Simulation summary

* AlLi$_{3}$F$_{6}$ (#12): r²SCAN V/N 9.8 Å3/atom
* CdHg$_{2}$ (#139): r²SCAN V/N 23.8 Å3/atom
* ordered Al$_{0.5}$In$_{0.5}$N (#166): GGA-PBEsol V/N 10.4 Å3/atom
* SrTlF$_{3}$ (#129): HSE V/N 20.3 Å3/atom
* CaTe$_{4}$O$_{12}$ (#204), NM calculation: r²SCAN V/N 13.3 Å3/atom
* Al$_{2}$BaO$_{4}$ (#148): r²SCAN V/N 17.7 Å3/atom [experimental value: Al2BaO4 (P6322): volume 14.82 Å³/atom (diffraction)]
* ReB (#63): r²SCAN V/N 10.0 Å3/atom
* GaAl5As6 (Pmm2): r2SCAN+D3(BJ) V/N 22.6 Å3/atom
* HgFeCsAs (#129): r²SCAN V/N 28.7 Å3/atom
* TaScYb$_{2}$O$_{6}$ (#14): GGA-PBE V/N 12.5 Å3/atom
* Ru$_{3}$TaC (#221): GGA-PBEsol V/N 12.9 Å3/atom
* rock-salt BaTe (Fm-3m): r²SCAN V/N 44.0 Å3/atom [experimental value: volume 42.62 Å³/atom (diffraction)]
* B2 AlIr: GGA-PBE V/N 13.7 Å3/atom
* Ni$_{2}$La$_{3}$B$_{2}$N$_{3}$ (#139): r²SCAN V/N 14.0 Å3/atom [experimental value: volume 14.38 Å³/atom (diffraction)]
* KPd2Br5 (C2/c): r2SCAN+rVV10 V/N 28.1 Å3/atom
* CsAg2BS3 (Pmmn): r²SCAN V/N 24.6 Å3/atom